Computed values

With r²SCANh, we obtain for B2 CsAu a ΔHf of -0.36 eV per atom.
Calculations on Au4Pb4BiSb3 (P-43m) with HSE06 yield a theoretical electronic band gap of 0.00 eV.
Calculations on a Fe_Mg center in amorphous O60Si20Ca10Mg10 (mean across sites) with HSE06 (remark: this method failed its lab check; a learned potential made the glass; HSE06 spreads holes too much in silica; the carrier often lies away from the defect) yield an E(2+/+) - E_VBM of 0.24 eV and an E_CBM - E(2+/+) of 5.49 eV.
With r²SCAN+SOC, we obtain for Ag6Cu (Immm) (remark: doubtful: it includes the strain energy of another functional's geometry) a ΔHf of 0.05 eV per atom.
Calculations on Sc2RhGeSi (C2/m) with r2SCAN yield an EFG tensor eigenvalue Vzz for Rh of 4.14 ×10²¹ V/m², an asymmetry parameter η of the Rh EFG tensor of 0.21, an EFG tensor eigenvalue Vzz for Ge of 9.20 ×10²¹ V/m², an asymmetry parameter η of the Ge EFG tensor of 0.36, a Ge NQCC (absolute value) of 43.6 MHz and a highest Ge NQR frequency of 7.19 MHz.
Calculations on Sc2Sb2Se3Te3 (Pm) with r2SCAN (remark: doubtful: the cells may differ in a second way, such as a distortion that only some of them made, so their differences needn't come from the stated change) yield an average volume per atom of 29.6 Å^3/atom.
With r²SCAN+rVV10, we obtain for Sr3Si2As4 (C2/c) a b-axis electron effective mass of 0.24 m0, an effective mass of electrons at an angle of 7° to the crystallographic a axis of 0.38 m0 and an electron effective mass me* at 7° from the (001) normal of 2.9 m0.
With PET-MAD-S 1.6 (machine-learned potential), we obtain for BSc3N4 (Imm2) a ΔHf of -1.46 eV per atom.
Calculations on SrDy2S4 (Pnma) with r2SCAN yield an elastic constant C44 of 42.4 GPa, an elastic constant C55 of 26.8 GPa and an elastic constant C66 of 32.0 GPa.
Calculations on Pt4Zn3Al (I4/mmm) with optPBE-vdW yield a density of states N(E) averaged over approximately EF ± 0.2 eV of 0.223 states/eV per atom.
With r²SCAN with HSE06 band edges, we obtain for Mo on V's site in Mg2V2O7 (P-1) (site 2i at 0.46 0.15 0.36) (remark: further charges may be stable) an E(+/0) - E_VBM of 3.14 eV.
Calculations on CsEuMnO3 (Cmcm) with r²SCAN+U yield an E(VB) − E(VB−1) in the spin channel of the valence-band maximum of 0.00 eV.
With r2SCAN, we obtain for V2WMn (P4/mmm) a Fermi-level density of states of 0.42 per eV per atom.
With r2SCAN, we obtain for Mg2Au5Al (Pbam) an intraband plasma frequency of 6.80 eV, a Fermi-surface rms average of vF of 11.0 ×10⁵ m/s, a ρ0 × λ of 12.1 ×10⁻¹⁶ Ω m², a minimum plasma energy ħω_p of 6.54 eV, a largest principal value of ωp of 7.14 eV and an electrical resistivity times electron mean free path (ρ·λ) for transport along the best axis of 11.3 ×10⁻¹⁶ Ω m².
Calculations on SbSiTe3 (R-3) (temperature: 600 K) with r²SCAN+rVV10 yield a lattice contribution to the thermal conductivity parallel to a of 1.4 W m⁻¹ K⁻¹, a lattice thermal conductivity κl in the b direction of 1.4 W m⁻¹ K⁻¹ and a phonon thermal conductivity parallel to c of 0.40 W m⁻¹ K⁻¹.
As measured, unstrained In2Ge2O7 (C2/m) has a volume of 12.54 Å³/atom (diffraction). Calculations on thortveitite-type In2Ge2O7 (C2/m) (biaxial ε∥ = -2.4%, (100) plane) with PBEsol yield an average volume per atom of 12.8 Å^3/atom.